Formula; Symmetry; System; observed; Functional; Remark; Result
Sc2SI2; R-3m; -; -; r2SCAN+rVV10; -; "D_calc 4.78 g/cm³; decomposition energy (negative if stable) -32 meV atom⁻¹; E_coh 4.58 eV/atom; Fermi-level density of states 0.29 per eV per atom"
lithium beryllium nitride LiBeN; Pnma; -; -; r2SCAN+rVV10; -; formation energy -0.96 eV/atom
rubidium rhodium arsenide RbRhAs; P4/nmm; -; -; r2SCAN+rVV10; -; "D_calc 4.85 g/cm³; decomposition energy (negative if stable) -6 meV atom⁻¹; E_coh 3.82 eV/atom; Fermi-level density of states 0.55 per eV per atom"
Li2EuSiS4; I-42m; -; -; r²SCAN; the magnetic order is undecided; magnetic moment per atom 0.88 Bohr magnetons per atom
MgZnO2; P3m1; +1.5% uniaxial strain along [0001]; -; PBEsol+D3; -; electron effective mass 0.25 m_e
Fe2SeTe; P4/nmm; nanosheet, N = 2 layers; -; PBE+D3(BJ); -; cleaving energy 0.57 J m⁻²
AuAsTe; P212121; compare: mixture; -; LDA; -; calculated LDA band gap 0.00 eV
lithium manganese chromium oxide LiMnCrO4; Imma; -; -; r2SCAN+U; -; magnetic moment per atom 0.00 Bohr magnetons per atom
B2 LuAu; -; -; volume 21.35 Å³/atom (diffraction); r²SCAN; -; average volume per atom 21.5 Å³ per atom
titanium aluminum nitride TiAlN2; P4/nmm; -; -; TPSS; -; average DOS within approximately ±0.2 eV of the Fermi level 0.196 states/eV per atom
ScW2CoB4; Immm; -; -; PBE; -; "D_calc 9.78 g/cm³; decomposition energy (negative if stable) 273 meV atom⁻¹; E_coh 6.70 eV/atom; Fermi-level density of states 0.40 per eV per atom"
PdPtGa; Pnma; -; -; r²SCAN; -; "flat-surface absorptance averaged over the solar spectrum 38 %; quasi-static Q_LSPR (−ε1/ε2) at 633 nm 0.39; reflectance R at λ = 633 nm 63 %; visible light transmittance of a film 10 nm thick 24 %; polarised reflectance contrast ΔR at 633 nm 7 points; mean imaginary relative permittivity ε″ due to interband transitions in the 800–2500 nm range 36.4"
B1 strontium telluride; -; (110) plane strained biaxially by +2.4%, remaining dimensions unchanged; -; PBEsol; -; "⟨dNN⟩ 3.343 Å; d_min(Sr–first shell) 3.343 Å; distance from Sr to its farthest first-shell neighbor 3.382 Å"
platinum(II) iodide; P21/c; -; -; HSE06; -; calculated Eg^dir 1.84 eV
niobium vanadium fluoride NbVF6; P-31c; -; -; PBE; -; magnetic moment per atom 0.50 Bohr magnetons per atom
calcium zinc phosphide CaZn2P2; P-3m1; -3% [0001] uniaxial strain; -; LDA (VWN); -; calculated minimum direct band gap 0.632 eV